Calculated properties

PdV2Ta6 in Immm, under uniaxial strain of +0.5% in the [010] direction; BEEF-vdW; density of states N(E) averaged over approximately EF ± 0.2 eV 0.929 states/eV per atom; E_strained − E_unstrained 0.269 meV per atom; uniaxial stress (tension positive) 0.946 GPa
Li2CsAs in Pmmn; r²SCAN+rVV10; energy above the convex hull 0.0 meV per atom; cohesive energy of the solid 2.49 eV/atom; mass per unit volume 3.49 g/cm3
monoclinic TaBiBa2O6; B3LYP; computed maximum bandgap in the neighbourhood of the Fermi energy 4.065 eV; computed gap between the highest occupied and lowest unoccupied levels 4.065 eV [measured: TaBiBa2O6 (R-3): band gap 3.2 eV (film, 40 nm, optical absorption)]
Cs2SrCaSb2 in P-4m2; r²SCAN+rVV10; effective mass of electrons in the (001) plane 0.29 m₀; electron m* (∥ c) 0.45 m₀
delafossite YCuO2 in R-3m, F on O's site; r²SCAN with HSE06 band edges (remark: further charges may be stable); no. of unpaired e⁻ (charge +1) 0.00; no. of unpaired e⁻ (charge 0) 1; no. of unpaired e⁻ (charge -1) 0.00
ZnGaInO4 in P2/m, gallium vacancy adjacent to a tungsten-on-indium substitution, atomically ordered alloy; hybrid DFT (HSE06) (remark: W_In–v_Ga(0) can rearrange into a lower defect; W_In–v_Ga can rearrange into a lower defect); donor level (1+/0) above Ev 0.92 eV; donor ionization energy (1+/0) 2.07 eV; acceptor ionization energy (0/1−) 2.90 eV; acceptor level (0/1−) below Ec 0.08 eV
(100)-oriented Ga2Ta4C surface in Pbam, 3.6 Å slab; DFT (r2SCAN); ⟨dNN⟩ 2.221 angstrom; separation of the film's two opposite outermost atomic planes 2.473 angstrom; shortest interatomic distance 2.094 angstrom
wurtzite CdSe; B3LYP; computed band-gap energy 1.57 eV [measured: band gap 1.7 eV (bulk)]
LiNbO3-type TiMgO3, germanium-on-magnesium substitution, site fraction 1/8; DFT (PBEsol); substitution energy E_sub 4.41 eV
MnY2BaS5 in I4/mcm; DFT (r2SCAN); energy offset ΔE to the next same-spin valence band 0.00 eV
AgZr2TeO8 in C2/m; DFT (r2SCAN); shear elastic modulus 69.9 GPa; E 187 GPa; Poisson coefficient 0.34; mass per unit volume 6.04 g/cm3; bulk modulus (K) 187 GPa; universal anisotropy factor AU 2.2
Al4Mn4WTaSi8 in Cmmm; DFT (r2SCAN); bulk modulus 191 GPa
(212)-oriented SnGe surface in P21/m; DFT (r2SCAN); γ_surf 0.83 J/m2
AlTa2C MAX phase; DFT (r2SCAN); reflectance at 450 nm 41 %; reflectance at 550 nm 44 %; reflectance at 633 nm 48 %; reflectance at 650 nm 49 %
ZnPt12Y3 in P4/mmm; DFT (r2SCAN); Bader partial charge averaged over Y sites 1.80 e; Bader partial charge averaged over Pt sites -0.51 e; Bader partial charge averaged over Zn sites 0.78 e
SrNiSeO6 in P312; hybrid DFT (HSE06); computed minimum direct band gap 3.160 eV